DFT results

EAM (force field) gives hexagonal TiWCo6 (space group P-6m2) a lowest ω_opt(Γ) (< 0 if imaginary) of 55.25 cm^-1.
r²SCAN+U+rVV10, averaged at 300 K gives cubic Cs2MnVBr6 (space group Fm-3m) a direction-averaged hole mass of 4.03 m_0.
DFT-PBEsol gives half-Heusler TiNiGe (at p = 6 GPa) an effective mass of electrons of 0.85 m_0.
DFT (LDA) gives trigonal Al3P2As (space group P3m1) a ΔH_f of -0.55 eV atom⁻¹.
DFT-PBEsol gives rhombohedral CaCN2 (space group R-3m) (uniaxial strain ∥ [0001]: +4.5%, transverse dimensions constant) a theoretical band gap of 3.51 eV.
DFT-r2SCAN gives hexagonal La2O2S (space group P-3m1) a theoretical band gap of 3.38 eV.
DFT-PBE predicts that B1 RbCl (at p = 2 GPa) has a B_0 of 24 GPa. As measured, RbCl (NaCl structure, Fm-3m) at ambient pressure has a bulk modulus of 15.6 GPa (298 K, adiabatic).
Boltzmann equation in PET-MAD, on a structure that the potential relaxed and DFT didn't predicts that orthorhombic PtGeSe (space group Pca21) (temperature: 300) has a MLIP-BTE fraction of phonon thermal conductivity arising from intermode tunneling at 300 K of 0.0 %, a proportion of heat-carrying phonon scattering due to 4-phonon interactions at 300 K (Peierls-Boltzmann equation, machine-learning force field) of 2 % and a phonon MFP at 50% of cumulative κ_L at 300 K from the Boltzmann transport equation with an MLIP of 111.8 nm.
DFT-r2SCAN gives monoclinic Rb2Cd2TeO6 (space group C2/m) a ΔH_f of -1.46 eV atom⁻¹.
DFT-PBE predicts that orthorhombic V2B2As (space group Cmmm) has a ΔH_f of -0.38 eV atom⁻¹.
DFT-r2SCAN predicts that rhombohedral MgGaB3 (space group R-3m) has a density ρ of 4.13 g/cm³, a ΔE vs. competing phases of 152 meV per atom, an E_coh of 4.62 eV atom⁻¹ and a DOS(E_F) of 0.18 per eV per atom.
DFT-r2SCAN gives rhombohedral Lu2Ni5Zn12 (space group R-3m) a density ρ of 8.85 g/cm³, a ΔE vs. competing phases of 15 meV per atom, an E_coh of 2.90 eV atom⁻¹ and a DOS(E_F) of 0.48 per eV per atom.
DFT-PBEsol gives tetragonal KInTe2 (space group I4/mcm) a B_0 of 19 GPa.
DFT-PBE gives LiFeO2 (space group I-42d) a density ρ of 3.55 g/cm³, a ΔE vs. competing phases of 2 meV per atom and an E_coh of 4.86 eV atom⁻¹. In experiments on LiFeO2 (cubic, Fm-3m), the density is 4.368 g/cm³ (single crystal).
HSE06@PBE gives scheelite-type SrMoO4 a theoretical lowest direct band-gap energy E_dir of 5.559 eV.
DFT-PBEsol predicts that Heusler ZrPd2Al (space group Fm-3m) has a lowest ω_opt(Γ) (< 0 if imaginary) of 69.95 cm^-1.
DFT-PBEsol predicts that trigonal CaAlSiH (space group P3m1) (biaxially strained by -1% in the (0001) plane) has a polycrystalline transverse sound velocity of 4.191 km/s and a Debye temperature from elastic wave velocities of 541.5 K.
DFT-PBEsol gives trigonal Al3NP2 (space group P3m1) a lowest ω_opt(Γ) (< 0 if imaginary) of 86.78 cm^-1.
DFT (LDA) gives griceite (LiF) (remark: doubtful) a hole effective mass m_h* harmonically averaged over directions of 2.484 m_0.
r²SCAN+rVV10 gives triclinic Zn2P2S6 (space group P-1) (without spin polarization) a ΔH_f of -0.52 eV atom⁻¹.
DFT-HSE06 predicts that Na3PS4 (space group I-43m) has a theoretical minimum direct band gap of 3.46 eV, a density ρ of 2.21 g/cm³ and a ΔE vs. competing phases of 6 meV per atom. Experiment gives Na3PS4 (I-43m) a density of 2.2 g/cm³ (cubic, approximate value). Experiment gives Na3PS4 (P-421c) a band gap of 4.05 eV (powder, UV-vis diffuse reflectance).
r²SCAN+D4 gives triclinic (C12H8Cl)Cl (space group P-1) a cell volume per atom of 11.0 Å3/atom. In experiments on it, the volume is 10.75 Å³/atom (125 K, diffraction).
DFT (LDA) predicts that a (11-20)-oriented hexagonal Ca3S2Se surface (space group P-6m2) (d_slab = 10.0 Å) has a surface ionization potential of 4.64 eV.
revPBE predicts that AlB2-type HfB2 has an average DOS within approximately ±0.2 eV of the Fermi level of 0.099 states/eV per atom.
DFT-PBE predicts that KBaInP2 (space group Ima2) has a ΔH_f of -0.64 eV atom⁻¹.
r²SCAN+rVV10 predicts that monoclinic IrI3 (space group C2/m) has a lowest zone-centre optical mode frequency of 60 cm^-1 and a highest Γ-point phonon frequency including LO–TO splitting of 184 cm^-1.
revPBE+D3(BJ) predicts that CaSi2Ge2 (space group P-3m1) has a ΔH_f of -0.16 eV atom⁻¹.
r²SCAN+rVV10 predicts that CaCuZnP2 (space group P3m1) has a lowest of the three principal plasma energies of 2.59 eV, a solar absorptance α_s (flat surface) of 60 %, a −ε_1/ε_2 at 633 nm of 0.00 and a R(633 nm) of 8 %.
DFT-r2SCAN predicts that orthorhombic CsNa2H3 (space group Immm) has a cell volume per atom of 19.6 Å3/atom.
r²SCAN+rVV10 gives rhombohedral SbSiTe3 (space group R-3) a net spin moment of 0.00 Bohr magnetons per atom.
DFT-r2SCAN predicts that K2Cu5Te5 (space group Cmcm) has a frequency of the lowest-lying optical mode of 17 cm^-1, an ω_max(Γ) without LO-TO splitting of 195 cm^-1 and an in-phase vibration frequency of K and its periodic replicas of 89 cm^-1.
DFT (LDA) predicts that monoclinic La2GaAlSe6 (space group C2/m) has a ⟨d⟩ from the Se site to its 2 NNs of 2.534 Å.